Calculations on Fe₄SiO₅(PO₄)F (Cc) with r²SCAN+U yield an average volume per atom of 11.2 Å^3/atom.
Calculations on lead(II) iodide (P4/mmm) with DFT (PBE) yield an average volume per atom of 46.5 Å^3/atom. When PbI2 (R-3m) is measured, the volume is 41.84 Å³/atom (diffraction).